Computed values

Crystal; Symmetry; experiment; Theory; Remark; Result
LiH3N3C3S3Cl; R3m; -; PBEsol; doubtful: the cell is unstable against strain in DFT; "elastic constant C11 14.03 GPa; elastic constant C12 48.75 GPa; elastic constant C13 5.03 GPa; elastic constant C33 15.23 GPa; elastic constant C44 -0.98 GPa"
VPb; P213; -; PBEsol; doubtful: the cell is unstable against strain in DFT; "elastic constant C11 183.0 GPa; elastic constant C12 82.43 GPa; elastic constant C44 -1.12 GPa"
CaZn5Te6; P3m1; -; MACE-MPA-0 (machine-learned potential); -; "elastic constant C11 61.68 GPa; elastic constant C12 28.85 GPa; elastic constant C13 23.78 GPa; elastic constant C33 75.95 GPa; elastic constant C44 -13.28 GPa"
TiAgAl6; P4/mmm; -; PBEsol; doubtful: the cell is unstable against strain in DFT; "elastic constant C11 158.2 GPa; elastic constant C12 78.04 GPa; elastic constant C13 72.68 GPa; elastic constant C33 145.7 GPa; elastic constant C44 -35.25 GPa"
Zr4MgSn; I422; -; PET-OMat-S (machine-learned potential); -; "elastic constant C11 110.8 GPa; elastic constant C12 61.44 GPa; elastic constant C13 63.24 GPa; elastic constant C33 140.1 GPa; elastic constant C44 -59.38 GPa"
SnZn3Se3Te; R3m; -; MACE-MPA-0 (machine-learned potential); -; "elastic constant C11 60.59 GPa; elastic constant C12 32.55 GPa; elastic constant C13 32.60 GPa; elastic constant C33 77.38 GPa; elastic constant C44 -9.48 GPa"
rock salt chromium(III) nitride; -; CrN (Fm-3m): C11 540 GPa (film, X-ray diffraction strain analysis of a polycrystalline coating); PBEsol; in the listed cell's axes, as a mean over any domains of the calculated Pmmn structure; "elastic constant C11 596 GPa; elastic constant C12 121 GPa; elastic constant C13 121 GPa; elastic constant C33 596 GPa; elastic constant C44 116 GPa; elastic constant C66 116 GPa"